First-principles data

Calculations on CaMgO2 (Pmmn) (+2.4% biaxial strain in the (001) plane) with r²SCAN yield a lowest optical-branch frequency at the BZ center (negative for an imaginary mode) of -94.77 cm^-1, a direction-averaged optical dielectric constant of 3.381 and a static refractive index n(0) averaged over directions of 1.839.
With GGA-PBEsol, we obtain for ZnTiO3 (Cmc21) a lowest optical-branch frequency at the BZ center (negative for an imaginary mode) of 47.72 cm^-1, a direction-averaged optical dielectric constant of 6.087 and a static refractive index n(0) averaged over directions of 2.467.
Calculations on CsKNaYCl6 (#216) with PET-OMAD-S (machine-learned potential) yield a lowest optical-branch frequency at the BZ center (negative for an imaginary mode) of -51.66 cm^-1.
With PET-OMAD-S (machine-learned potential), we obtain for CaYSi2 (#38) a lowest optical-branch frequency at the BZ center (negative for an imaginary mode) of 162.6 cm^-1.
With rVV10, we obtain for Li2H6PtO6 (#147) ((0001) plane strained biaxially by -1.5%) a lowest optical-branch frequency at the BZ center (negative for an imaginary mode) of 166.2 cm^-1.
With GGA-PBEsol, we obtain for chalcopyrite CuBSe2 (#122) ((100) plane strained biaxially by -1.5%) a lowest optical-branch frequency at the BZ center (negative for an imaginary mode) of 69.51 cm^-1.
Calculations on sulvanite Cu3NbS4 (P-43m) with r²SCAN yield a lowest optical-branch frequency at the BZ center (negative for an imaginary mode) of 87.37 cm^-1, a mean phonon thermal conductivity κph at a temperature of 300 K of 4.397 W/m·K and a κl,avg (300 K, no isotope scattering) of 4.431 W/m·K. In the lab, it shows a thermal conductivity of 2.71 W/(m K) (polycrystal, 323 K, laser flash).
With LDA, we obtain for BiTeS (#12) a lowest optical-branch frequency at the BZ center (negative for an imaginary mode) of 33.02 cm^-1.
Calculations on Hf3Te2 (I4/mmm) (-0.75% biaxial strain in the (001) plane) with r2SCAN+D3(BJ) yield a lowest optical-branch frequency at the BZ center (negative for an imaginary mode) of 60.96 cm^-1.
Calculations on Hf3TiPd2 (#99) ((001) plane strained biaxially by -1.6%) with MACE-MPA-0 (machine-learned potential) yield a lowest optical-branch frequency at the BZ center (negative for an imaginary mode) of 59.52 cm^-1.
Calculations on Fe8In (#139) with PET-OMat-S (machine-learned potential) yield a lowest optical-branch frequency at the BZ center (negative for an imaginary mode) of 94.08 cm^-1.
Calculations on Ca6ZrSe8 (Fm-3m) with r²SCAN yield a lowest optical-branch frequency at the BZ center (negative for an imaginary mode) of 78.55 cm^-1, a direction-averaged optical dielectric constant of 5.350, a static refractive index n(0) averaged over directions of 2.313 and an optical birefringence (extraordinary minus ordinary) of 0.000.
With GGA-PBEsol, we obtain for Si3Ge7 (#160) ((0001) plane strained biaxially by -1%) a lowest optical-branch frequency at the BZ center (negative for an imaginary mode) of 47.55 cm^-1.
Calculations on zinc gallium selenide (#111) with GGA-PBEsol yield a lowest optical-branch frequency at the BZ center (negative for an imaginary mode) of 72.74 cm^-1.
With GGA-PBEsol, we obtain for BaRh2Ga (#166) a lowest optical-branch frequency at the BZ center (negative for an imaginary mode) of 44.48 cm^-1, a 300 K lattice-scattering resistivity in the basal plane of 36.08 micro-ohm cm, a phonon-limited resistivity along the c axis at 300 K of 178.1 micro-ohm cm, an electron-phonon coupling constant λ of 0.893 and an electronic MFP λe (T = 300 K) of 5.234 nm.
With HSE, we obtain for La4Ru4Si3Ge (#107) (at 1.5 GPa) a lowest optical-branch frequency at the BZ center (negative for an imaginary mode) of 89.72 cm^-1.
Calculations on La4In4SeS (C2/m) with r²SCAN yield a lowest optical-branch frequency at the BZ center (negative for an imaginary mode) of 55.92 cm^-1.
Calculations on LiYCl4 (C2/m) (+1% uniaxial strain along [010]) with r2SCAN+D3(BJ) yield a lowest optical-branch frequency at the BZ center (negative for an imaginary mode) of 70.71 cm^-1.
With GGA-PBEsol, we obtain for RhPd5 (P4/mmm) (-1% biaxial strain in the (100) plane) a lowest optical-branch frequency at the BZ center (negative for an imaginary mode) of 76.35 cm^-1.
With LDA, we obtain for 2H-molybdenum ditelluride (#194) a lowest optical-branch frequency at the BZ center (negative for an imaginary mode) of 28.67 cm^-1.
Calculations on NbGa (#63) with PET-OMAD-S (machine-learned potential) yield a lowest optical-branch frequency at the BZ center (negative for an imaginary mode) of 91.86 cm^-1.
With SevenNet-0 (machine-learned potential), we obtain for CsBaAs (P-62m) a lowest optical-branch frequency at the BZ center (negative for an imaginary mode) of -29.66 cm^-1.
With r2SCAN+D3(BJ), we obtain for LiYSSe (#160) a lowest optical-branch frequency at the BZ center (negative for an imaginary mode) of 138.6 cm^-1, a direction-averaged optical dielectric constant of 5.793, a static refractive index n(0) averaged over directions of 2.407 and an optical birefringence (extraordinary minus ordinary) of -0.201.
With r²SCAN, we obtain for Cd2GeS4 (I-4) (on the lattice of Cd2GeSe4) a lowest optical-branch frequency at the BZ center (negative for an imaginary mode) of 62.91 cm^-1.
Calculations on Ga2NP (#160) ((0001) plane strained biaxially by +3%) with SevenNet-0 (machine-learned potential) yield a lowest optical-branch frequency at the BZ center (negative for an imaginary mode) of 60.64 cm^-1.
With HSE, we obtain for CrB-type scandium monosilicide (#63) (-2% uniaxial deformation along [010]) a lowest optical-branch frequency at the BZ center (negative for an imaginary mode) of 197.9 cm^-1.
With r²SCAN, we obtain for CdMgZnSSe2 (#9) (-0.75% uniaxial deformation along [010]) a lowest optical-branch frequency at the BZ center (negative for an imaginary mode) of 47.39 cm^-1, a direction-averaged optical dielectric constant of 5.301 and a static refractive index n(0) averaged over directions of 2.302.
Calculations on HfSc3In4 (I4/mmm) with HSE yield a lowest optical-branch frequency at the BZ center (negative for an imaginary mode) of 64.14 cm^-1.
With r²SCAN, we obtain for bismuth oxyselenide (#139) (+1.5% uniaxial deformation along [001]) a lowest optical-branch frequency at the BZ center (negative for an imaginary mode) of 11.44 cm^-1.
With MACE-MPA-0 (machine-learned potential), we obtain for Sc4SnPTe2 (#10) a lowest optical-branch frequency at the BZ center (negative for an imaginary mode) of 65.39 cm^-1.
Calculations on gallium tantalate (#12) with r²SCAN yield a lowest optical-branch frequency at the BZ center (negative for an imaginary mode) of 88.01 cm^-1, a mean phonon thermal conductivity κph at a temperature of 300 K of 8.873 W/m·K and a κl,avg (300 K, no isotope scattering) of 8.884 W/m·K.
Calculations on VMo2 (#139) with PET-OMat-S (machine-learned potential) yield a lowest optical-branch frequency at the BZ center (negative for an imaginary mode) of 197.9 cm^-1.